We ran GGA-PBEsol on rhombohedral Sc₂In₂GaN₅ (space group R3m, rhombohedral) and found that its hole mass (harmonic mean over directions) is 0.451 m_e.
We ran GGA-PBE on cubic BaPt₂ (space group P4₃32, cubic) and found that its magnetic moment is 0.00 μB/atom.
We ran GGA-PBEsol on tetragonal Rh₂IrPt₄Cu₂ (space group I4mm, tetragonal) and found that its formation energy is -0.06 eV/atom.
When hexagonal BaCdOS (space group P6₃mc, hexagonal) is calculated with r²SCAN+rVV10, the density is 5.26 g/cm³, the energy above competing phases is -24 meV/atom and the cohesive energy is 4.29 eV/atom.
We ran GGA-PBEsol on CsCl-type ZrRu and found that its density of states within about 0.2 eV of the Fermi level is 0.307 states/eV per atom, its mean Fermi velocity is 6.941 10⁵ m/s, its shear modulus (Hill average) is 85.22 GPa, its Young's modulus (Hill average) is 223.8 GPa, its elastic constant C11 is 357.2 GPa and its elastic constant C12 is 120.6 GPa.
When orthorhombic Gd₂NiZn₃ (space group Pmc2₁, orthorhombic) is calculated with GGA-PBE, the largest atomic moment is 6.98 μB, the magnetisation is 0.00 T, the size of the spin polarisation at Fermi level is 0.0 % and the lead of parallel spins over the best other order is -3 meV per magnetic atom.
We ran GGA-PBE on rhombohedral MgZr₂H₆ (space group R3̄m, rhombohedral) and found that its formation energy is -0.47 eV/atom.
Measurements on CoSi (P213) find a bulk modulus of 207 GPa. We ran GGA-PBEsol on B20 CoSi (space group P213) and found that its bulk modulus is 241 GPa.
When monazite-type BiPO4 (space group P21/c) is calculated with r²SCAN, the hole self-trapping energy is 0.67 eV and the depth of the self-trapped hole's level is 2.01 eV.
We ran LDA on AlBP2 (space group P-4m2) (on the lattice of GaBP2) and found that its hole mass (harmonic mean over directions) is 0.318 m_e.
When LaAl3 (P63/mmc) is measured, the density is 4.12 g/cm³ (X-ray density). We ran r²SCAN+rVV10 on cubic LaAl₃ (space group Pm3̄m, cubic) (no spin) and found that its density is 4.20 g/cm³, its cohesive energy is 4.16 eV/atom and its states at Fermi level is 0.36 per eV per atom.
We ran r²SCAN+rVV10 on rhombohedral NiTcO₃ (space group R3c, rhombohedral) and found that its largest atomic moment is 1.56 μB, its magnetisation is 0.00 T and its lead of parallel spins over the best other order is -138 meV per magnetic atom.
We ran GGA-PBEsol on YLiGe (space group P63mc) and found that its elastic constant C33 is 114.3 GPa, its elastic constant C44 is 64.67 GPa, its Poisson's ratio (Hill average) is 0.167, its longitudinal speed of sound in a polycrystal is 5.465 km/s, its transverse speed of sound in a polycrystal is 3.456 km/s and its elastic Debye temperature is 421.1 K.
When pyrochlore Hg₂Ni₂OF₆ is calculated with r²SCAN+U, the theoretical band gap is 1.09 eV.
We ran r²SCAN+rVV10 on cubic Au₂S (space group Pn3̄m, cubic) and found that its formation energy is -0.03 eV/atom.
When SrLa3Fe4O12 (space group P21/m) is calculated with r²SCAN+U, the density is 6.36 g/cm³, the energy above competing phases is 7 meV/atom and the states at Fermi level is 0.03 per eV per atom.
When cubic Rb₂LiLuCl₆ (space group Fm3̄m, cubic) is calculated with r²SCANh, the formation energy is -2.42 eV/atom.
We ran GGA-PBEsol on trigonal PdTe₅ (space group P3̄m1, trigonal) and found that its formation energy is -0.15 eV/atom.
When antifluorite K₂S (+3% uniaxial strain along [111]) is calculated with PET-OMat-S (machine-learned potential), the mean lattice thermal conductivity at 300 K is 2.529 W/(m K), the lattice thermal conductivity across the c axis at 300 K is 2.598 W/(m K), the lattice thermal conductivity along the c axis at 300 K is 2.391 W/(m K) and the mean lattice thermal conductivity at 300 K with a single isotope of each element is 2.543 W/(m K).
In the lab, RuSe2 (Pa-3) shows a = 5.93 Å (C2 (pyrite type), diffraction) and a density of 8.25 g/cm³ (pyrite). We ran GGA-PBEsol on cubic RuSe₂ (space group Pa3̄, cubic) and found that its lattice constant a is 5.919 Å, its density is 8.296 g/cm³ and its mean distance to the nearest neighbour is 2.461 Å.
We ran r²SCAN on hexagonal BiF₃ (space group P6₃/mmc, hexagonal) and found that its electronic permittivity is 3.65.
Experiment gives RuO2 (P42/mnm) a plasma energy of 3.16 eV (in the basal plane, for light polarised along a, at 10 K and at room temperature, from optical reflectivity, on a single crystal). Experiment gives unstrained RuO2 (P42/mnm) a plasma energy of 5.22 eV (Drude term of Drude-Lorentz fit, bulk). We ran r²SCAN on tetragonal RuO₂ (space group P4₂/mnm, tetragonal) (+0.5% uniaxial strain along [001]) and found that its density of states within about 0.2 eV of the Fermi level is 0.478 states/eV per atom, its Drude plasma energy (mean over directions) is 3.369 eV, its Drude plasma energy (in the basal plane) is 3.434 eV, its Drude plasma energy (along c) is 3.235 eV, its resistivity times mean free path, ρλ (mean over directions) is 14.78 10⁻¹⁶ Ω m² and its resistivity times mean free path, ρλ (in the basal plane) is 14.23 10⁻¹⁶ Ω m².
When rhombohedral KYO₂ (space group R3̄m, rhombohedral) is calculated with LDA, the hole mass (harmonic mean over directions) is 1.008 m_e.
When orthorhombic Tl₂HgO₂ (space group C222₁, orthorhombic) is calculated with r²SCAN+rVV10, the theoretical least direct gap is 1.68 eV.
When α-GeTe (-2% biaxial strain in the (0001) plane) is calculated with r²SCAN, the energy relative to the unstrained cell is 6.692 meV/atom and the mean in-plane stress, positive in tension is -1.909 GPa.
When orthorhombic Na₄Ba₃Pd₃ (space group Cmmm, orthorhombic) is calculated with r²SCAN+rVV10, the density is 3.87 g/cm³, the energy above competing phases is 71 meV/atom, the cohesive energy is 2.72 eV/atom and the states at Fermi level is 0.55 per eV per atom.
We ran r²SCAN on tetragonal SrEuRh₄As₄ (space group P4/mmm, tetragonal) and found that its volume is 19.5 Å³/atom.
We ran HSE on monoclinic LuAlSe₃ (space group P2₁/m, monoclinic) and found that its theoretical band gap is 2.75 eV.
We ran r²SCAN on hexagonal UNpWB₆ (space group P6mm, hexagonal) and found that its formation energy is -0.52 eV/atom.
When trigonal SrAl₂Ga₂ (space group P3̄m1, trigonal) is calculated with GGA-PBE, the density of states within about 0.2 eV of the Fermi level is 0.451 states/eV per atom.
We ran r²SCAN on rhombohedral AlCrN₂ (space group R3̄m, rhombohedral) and found that its density is 5.18 g/cm³, its energy above competing phases is 91 meV/atom and its cohesive energy is 5.32 eV/atom.
We ran r²SCAN+D4 on r-BN (space group R3m, rhombohedral) and found that its magnetic moment is 0.00 μB/atom.